Simulation summary

At the r2SCAN level, Remeika phase Ca3Rh4Sn13 shows a shear modulus of 29.3 GPa, a Young's modulus of 78.3 GPa, a Poisson ratio of 0.34, a density of 7.44 g/cm³, a hydrostatic bulk modulus of 79.7 GPa and a universal anisotropy index of 0.57.
At the r2SCAN level, Hf5 N1 Si3 [P63/mcm, #193] shows a shear modulus of 121 GPa, a Young's modulus of 295 GPa, a Poisson ratio of 0.22, a density of 11.3 g/cm³, a hydrostatic bulk modulus of 173 GPa and a universal anisotropy index of 0.04.
According to r2SCAN, Cs1 Er1 O12 P4 [P21/c, #14] has a shear modulus of 42.2 GPa, a Young's modulus of 105 GPa, a Poisson ratio of 0.24, a density of 4.24 g/cm³, a hydrostatic bulk modulus of 65.5 GPa and a universal anisotropy index of 0.52.
According to r2SCAN, C1 Cr1 Ni1 Si2 Y2 [Cm, #8] has a shear modulus of 80.8 GPa, a Young's modulus of 199 GPa, a Poisson ratio of 0.23, a density of 5.31 g/cm³, a hydrostatic bulk modulus of 124 GPa and a universal anisotropy index of 0.32.
At the r2SCAN level, Au1 Cr1 Se2 [R-3m, #166] shows a shear modulus of 23.9 GPa, a Young's modulus of 64.3 GPa, a Poisson ratio of 0.35, a density of 7.51 g/cm³, a hydrostatic bulk modulus of 60.4 GPa and a universal anisotropy index of 3.9.
At the r2SCAN+rVV10 level, S2 Sn1 [R-3m, #166] shows a shear modulus of 22.2 GPa, a Young's modulus of 55.1 GPa, a Poisson ratio of 0.24, a density of 4.34 g/cm³, a hydrostatic bulk modulus of 25.0 GPa and a universal anisotropy index of 6.1. Experimentally, S2 Sn1 (berndtite, P-3m1) has a bulk modulus of 29 GPa (single crystal, isothermal, linear P-V fit to 5 GPa, static compression). Experimentally, S2 Sn1 (hexagonal, P-3m1) has a density of 4.5 g/cm³.
At the r2SCAN level, Co1 Ge1 Sc1 [P-62m, #189] shows a shear modulus of 74.7 GPa, a Young's modulus of 185 GPa, a Poisson ratio of 0.24, a density of 6.26 g/cm³, a hydrostatic bulk modulus of 117 GPa and a universal anisotropy index of 0.60.
According to r2SCAN, O1 Te1 Th1 [P4/nmm, #129] has a shear modulus of 29.0 GPa, a Young's modulus of 68.2 GPa, a Poisson ratio of 0.18, a density of 8.52 g/cm³, a hydrostatic bulk modulus of 16.2 GPa and a universal anisotropy index of 7.1. Experimentally, O1 Te1 Th1 (P4/nmm) has a density of 9.72 g/cm³ (PbFCl type, X-ray density, X-ray diffraction).
According to r2SCAN, IrPdCuGa [F-43m] has a shear modulus of 70.8 GPa, a Young's modulus of 191 GPa, a Poisson ratio of 0.35, a density of 13.3 g/cm³, a hydrostatic bulk modulus of 215 GPa and a universal anisotropy index of 1.5.
At the r2SCAN level, Cr2 Si6 W1 [C222, #21] shows a shear modulus of 169 GPa, a Young's modulus of 404 GPa, a Poisson ratio of 0.19, a density of 6.87 g/cm³, a hydrostatic bulk modulus of 220 GPa and a universal anisotropy index of 0.03.
According to r2SCAN, Hf3 N1 Nb1 [Pm-3m, #221] has a shear modulus of 94.3 GPa, a Young's modulus of 239 GPa, a Poisson ratio of 0.27, a density of 12.1 g/cm³, a hydrostatic bulk modulus of 170 GPa and a universal anisotropy index of 0.26.
According to r2SCAN+rVV10, BaMn2Se3 [Cmcm] has a shear modulus of 25.0 GPa, a Young's modulus of 63.9 GPa, a Poisson ratio of 0.28, a density of 5.42 g/cm³, a hydrostatic bulk modulus of 47.6 GPa and a universal anisotropy index of 0.28.
According to r2SCAN, Sr6Pd2Au [P-31m] has a shear modulus of 10.7 GPa, a Young's modulus of 28.2 GPa, a Poisson ratio of 0.31, a density of 4.37 g/cm³, a hydrostatic bulk modulus of 25.3 GPa and a universal anisotropy index of 0.06.
At the r2SCAN level, Bi2 I1 O4 Yb1 [P4/mmm, #123] shows a shear modulus of 42.5 GPa, a Young's modulus of 107 GPa, a Poisson ratio of 0.26, a density of 8.90 g/cm³, a hydrostatic bulk modulus of 67.3 GPa and a universal anisotropy index of 1.2.
At the r2SCAN+rVV10 level, wurtzite HgS [P63mc, #186] shows a shear modulus of 13.2 GPa, a Young's modulus of 37.0 GPa, a Poisson ratio of 0.40, a density of 7.54 g/cm³, a hydrostatic bulk modulus of 61.5 GPa and a universal anisotropy index of 0.31. Experimentally, HgS (P3221) has a bulk modulus of 19.4 GPa (powder, high-pressure X-ray diffraction to 20 GPa). Experimentally, HgS (alpha, P3121) has a density of 8.1 g/cm³ (298 K).
At the r2SCAN level, CdI2-type PtO2 shows a shear modulus of 51 GPa and a Young's modulus of 124 GPa.
According to r2SCAN, Ag1 Ca1 La1 Sn1 [F-43m, #216] has a shear modulus of 25.8 GPa, a Young's modulus of 66.2 GPa, a Poisson ratio of 0.28, a density of 5.97 g/cm³, a hydrostatic bulk modulus of 50.8 GPa and a universal anisotropy index of 0.08.
According to r2SCAN, Au1 Nb1 Zn4 [P6/mmm, #191] has a shear modulus of 48.9 GPa, a Young's modulus of 130 GPa, a Poisson ratio of 0.33, a density of 10 g/cm³, a hydrostatic bulk modulus of 128 GPa and a universal anisotropy index of 0.99.
At the r2SCAN level, Ga1 I3 O9 [P63, #173] shows a shear modulus of 20.4 GPa, a Young's modulus of 51.7 GPa, a Poisson ratio of 0.27, a density of 5.15 g/cm³, a hydrostatic bulk modulus of 34.6 GPa and a universal anisotropy index of 1.4.
At the r2SCAN level, Ag1 La1 Nb2 O7 [I-4m2, #119] shows a shear modulus of 30.4 GPa, a Young's modulus of 83.4 GPa, a Poisson ratio of 0.37, a density of 5.58 g/cm³, a hydrostatic bulk modulus of 104 GPa and a universal anisotropy index of 11.
According to r2SCAN, La5Mg4Al [P4/mmm] has a shear modulus of 21.4 GPa, a Young's modulus of 53.7 GPa, a Poisson ratio of 0.25, a density of 4.42 g/cm³, a hydrostatic bulk modulus of 36.0 GPa and a universal anisotropy index of 2.7.
According to r2SCAN, Ca1 O9 P3 [C2221, #20] has a shear modulus of 24.8 GPa, a Young's modulus of 64.2 GPa, a Poisson ratio of 0.29, a density of 2.64 g/cm³, a hydrostatic bulk modulus of 50.9 GPa and a universal anisotropy index of 0.99.
At the r2SCAN level, Ga4 Mn2 Sc1 [I4/mmm, #139] shows a shear modulus of 57.8 GPa, a Young's modulus of 144 GPa, a Poisson ratio of 0.24, a density of 6.60 g/cm³, a hydrostatic bulk modulus of 92.4 GPa and a universal anisotropy index of 0.60.
At the r2SCAN+rVV10 level, I1 Nb1 Se1 [R3m, #160] shows a shear modulus of 28.1 GPa, a Young's modulus of 70.1 GPa, a Poisson ratio of 0.25, a density of 6.24 g/cm³, a hydrostatic bulk modulus of 45.9 GPa and a universal anisotropy index of 0.18.
According to r2SCAN, Ce2 Mn1 N3 [Immm, #71] has a shear modulus of 105 GPa, a Young's modulus of 258 GPa, a Poisson ratio of 0.23, a density of 7.60 g/cm³, a hydrostatic bulk modulus of 156 GPa and a universal anisotropy index of 0.23.
According to r2SCAN, Mo1 Nb1 [Cmmm, #65] has a shear modulus of 72 GPa and a Young's modulus of 194 GPa.
At the r2SCAN level, Nb4 Pd5 [I4/mmm, #139] shows a shear modulus of 63 GPa and a Young's modulus of 170 GPa.
According to r2SCAN, Sr3Pt4Cd7 [Immm] has a shear modulus of 22 GPa and a Young's modulus of 59 GPa.
According to r2SCAN, Mg1 Pd1 Tb1 [P-62m, #189] has a shear modulus of 18 GPa and a Young's modulus of 49 GPa.
At the r2SCAN level, Al1 Cu1 Ir1 Mg3 Y3 [P-6, #174] shows a shear modulus of 29.8 GPa, a Young's modulus of 77.7 GPa, a Poisson ratio of 0.30, a density of 5.21 g/cm³, a hydrostatic bulk modulus of 65.4 GPa and a universal anisotropy index of 1.1.
At the r2SCAN level, Ag1 Cd1 Cu1 S4 Si1 [I-4, #82] shows a shear modulus of 23.2 GPa, a Young's modulus of 63.0 GPa, a Poisson ratio of 0.36, a density of 4.44 g/cm³, a hydrostatic bulk modulus of 72.4 GPa and a universal anisotropy index of 0.66.
At the r2SCAN level, O3-NaCrO2 shows a shear modulus of 91 GPa and a Young's modulus of 224 GPa.